| formula | space group | case | method | remark | result | expt. |
|---|---|---|---|---|---|---|
| Zn$_{7}$Cu$_{2}$ | P$\bar{3}$1m | - | r²SCAN | - | Cu-site V$_{zz}$ 0.95 ×10²¹ V/m²; Cu quadrupolar asymmetry parameter η$_{Q}$ 0.00; size of the Cu NMR quadrupolar coupling C$_{Q}$ 5.03 MHz; highest nuclear quadrupole resonance frequency of copper 2.52 MHz | - |
| SrZrSi2O7 | P21/c | - | r²SCAN | - | electron–LO-phonon coupling constant α$_{e}$ 8.79; Fröhlich α (holes) 8.45; mean longitudinal optical phonon energy 66 meV | - |
| RbPSSe$_{2}$ | Immm | - | r²SCAN | - | lowest q = 0 optical phonon frequency ν$_{opt}$ (minus sign if imaginary) 30.81 cm^-1 | - |
| Cs2AgBiBr6 | Fm-3m | at 4.5 GPa | GGA-PBEsol | without LO-TO splitting | maximum zone-center phonon frequency (no LO-TO splitting) 218 cm^-1 | Cs2AgBiBr6 (Fm-3m) at ambient pressure: highest zone-centre phonon 177.3 cm⁻¹ (single crystal, multi-wavelength Raman spectroscopy) |
| Al$_{6}$CuLa | P4/mmm | - | r²SCAN | - | electrical resistivity at 300 K 23.3 uOhm cm | - |
| Ir$_{3}$Ni$_{7}$ | C2/m | - | r²SCAN | - | enthalpy of formation 0.04 eV atom⁻¹ | - |
| NiPt4Ga | Cmmm | - | r²SCAN | - | magnetic polarization J 0.19 T; Fermi-level spin polarization -25 % | - |
| PaPuP2 | R-3m | - | r²SCAN | - | reflectance at 450 nm 38 %; reflectance at 550 nm 34 %; reflectance at 633 nm 43 %; reflectance at 650 nm 44 % | - |